Computed values

Calculations on a cubic ThO2(110)/tetragonal CuGaS2(101) junction with r2SCAN+rVV10 yield an ideal work of separation of 0.941 J/m², a shortest nearest-neighbour distance across the interface of 1.82 Å and an interfacial dipole of -2.11 eV.
Calculations on indium-site lead in PdNiIn4 (space group Fmmm, #69) (1 in 16) with r2SCAN yield a D(E) averaged from about 0.4 eV below to about 0.4 eV above EF of 0.445 states/eV per atom.
With HSE06, we obtain for purpurite (MnPO4) a computed direct gap Eg^dir of 2.55 eV.
With PBEsol+D3(BJ), we obtain for a neutral interstitial hydrogen atom in InGa4N5 (space group Cm, #8) (30-atom cell) a computed widest DOS gap near the Fermi level EF of 1.135 eV and a computed electronic gap between occupied and empty levels of 0.000 eV. As measured, InGa4N5 (alloy, P63mc) has a band gap of 2.58 eV (film, 51 nm, band-edge photoluminescence peak).